Calculated properties

Calculations on Cd4SSe3 (Pmn2_1, No. 31) (at 1.5 GPa) with DFT (r2SCAN) (remark: without LO-TO splitting) yield a top zone-centre optical mode of 277 1/cm. Calculations on the Hf_Zr defect in LiZrPdAl (F-43m, No. 216) (1 in 8) with r2SCAN+SOC yield a substitutional energy of 0.2 eV. With r2SCAN+rVV10, we obtain for BiTeSe (C2/m) (at 600 K) a κ_lat of 0.79 W/m-K, a monoisotopic lattice thermal conductivity of 0.80 W/m-K, a lattice thermal conductivity at a crystallite size of 100 nm of 0.64 W/m-K, a lattice heat diffusivity of 0.60 mm²/s, a C_V of 1.33 MJ/(m³ K) and a heat-capacity-weighted mean anharmonic linewidth relative to frequency (%) of 6.1. With r2SCAN+rVV10, we obtain for C5H10ClN3 (P2_1/c, No. 14) a m_h* along a of 1.5 m_e, an effective hole mass along the ab-plane normal of 29 m_e and a m*_h,b of 37 m_e. Calculations on Ca2NiPtO6 (C2/m) with r2SCAN+U yield a Ni magnetic moment of 1.56 μ_B and a Pt magnetic moment of -0.48 μ_B. With r2SCAN with HSE06 band edges, we obtain for the Mn_Ge defect in rutile germania an emission linewidth at 300 K for hole capture by the -1 charge state of 0.71 eV. Calculations on BaZrO3 (R-3c) with HSE06+BSE yield a binding energy E_b of the lowest-energy direct exciton of 0.442 eV and a n_BSE(589 nm) of 2.241. Calculations on Ni15CuGe4 (P4/mmm, No. 123) with DFT (r2SCAN) yield a Cu magnetic moment of 0.04 μ_B. With DFT (r2SCAN), we obtain for K2SO4 (Pnma) a zz component of the S electric-field-gradient tensor in its principal axis system of -0.47 ×10²¹ V/m², a S-site field-gradient asymmetry parameter of 0.47, a magnitude of the S quadrupole coupling constant of 0.786 MHz and a highest nuclear quadrupole resonance frequency of sulfur of 0.407 MHz. In experiments on it, the field gradient asymmetry is 0.42 (for S, by solid-state NMR) and the quadrupole coupling is 0.959 MHz (for S, for ³³S, by solid-state NMR). Calculations on lanthanum diphosphide (Cc, No. 9) with DFT (r2SCAN) yield an electron Fröhlich parameter α_e of 0.520, an electron polaron stabilization energy of 15 meV, an electron polaron effective mass of 0.68 m_e, a hole–LO-phonon Fröhlich coupling α_h of 0.555, a polaron binding energy E_p (holes) of 16 meV and a polaron-renormalised hole mass of 0.80 m_e. With r2SCAN with HSE06 band edges, we obtain for the Li_i defect in trirutile lithium hexafluorogermanate (in the growth that favours it most) (remark: further charges may be stable) an E_form at the VBM (q = +1) of -4.61 eV. Calculations on the C_N defect (next to 6 Sc) in Sc6AlN7 (R-3, No. 148) (1 in 14) with DFT (LDA) yield a calculated HOMO-LUMO gap of 0.000 eV. With MACE-MPA-0 (machine-learned potential), we obtain for WAsS5 (C2/c) a polycrystalline shear modulus in the Voigt-Reuss-Hill approximation of 13.49 GPa, an isotropic Young's modulus in the Voigt–Reuss–Hill (VRH) scheme of 35.10 GPa, a Poisson's ratio from the Hill-averaged bulk and shear moduli of 0.301, a polycrystalline longitudinal sound velocity of 3.285 km/s, an aggregate shear-wave velocity V_S of 1.753 km/s and a Θ_D (elastic) of 206.1 K. With r2SCAN+rVV10, we obtain for AgMg(110) on TiSi(001) (FeB structure) an interfacial work of separation of 1.84 J m⁻², an interfacial work of adhesion (bounded above by 2γ of the metal) of 1.84 J m⁻², a Young–Dupré contact angle of 47 ° and an equilibrium interfacial distance d_0 of 2.09 angstrom. Calculations on CaY2Te4 (Imma, No. 74) with r2SCAN+rVV10 yield a mean Bader charge on calcium atoms of 1.47 e, a mean Bader charge on yttrium atoms of 1.87 e and a mean Bader charge on tellurium atoms of -1.30 e. With hybrid DFT (HSE06), we obtain for BaB4Se7 (Pmn2_1, No. 31) a calculated energy band gap of 3.1 eV. With DFT (r2SCAN), we obtain for MoPt5 (Cmmm, No. 65) an absolute value of the spin moment μ_S at the Mo site (SOC included) of 0.00 μ_B and a net μ_spin (SOC) of 0.00 μB per formula unit. With hybrid DFT (HSE06), we obtain for CoTi2O5 (C2/c) a calculated smallest direct gap of 3.27 eV. Calculations on the hexagonal Zr5Ge3 (10-10)/tetragonal Sn (100) interface with r2SCAN+rVV10 yield an interfacial work of separation of 2.64 J m⁻², a shortest interfacial contact distance of 2.90 angstrom and a Φ(Zr5Ge3) − Φ(Sn) of -0.57 eV. With DFT (r2SCAN), we obtain for Bi2PdO4 (P4/ncc) an atomic volume of 16 Å³ per atom. Experimentally, Bi2PdO4 (P4/ncc) has a volume of 15.68 Å³/atom (diffraction). Calculations on BaY2Se4 (Pnma, No. 62) with r2SCAN+rVV10 yield a hull distance of 0.0 meV per atom, a cohesive energy E_c of 5.43 eV atom⁻¹ and a ρ of 5.21 g/cm3. Experimentally, it has a density of 5.23 g/cm³ (CaFe2O4 type, pycnometric). Calculations on Ca2MgAl (P4/mmm, No. 123) with DFT (r2SCAN) yield a color coordinate L* of 81, an a* value of -6, a b* (CIELAB color) of -3 and a chroma C* of 7. Calculations on MgZnO2 (I41/amd) with DFT (PBEsol) yield an E_form of -2.1 eV atom⁻¹. With DFT (PBEsol), we obtain for AlNb2W3 (P4/mmm, No. 123) a c33 of 417.9 GPa, a c44 of 76.94 GPa, a Poisson's ratio from the Hill-averaged bulk and shear moduli of 0.331, a polycrystalline longitudinal sound velocity of 5.163 km/s, an aggregate shear-wave velocity V_S of 2.595 km/s and a Θ_D (elastic) of 343.1 K.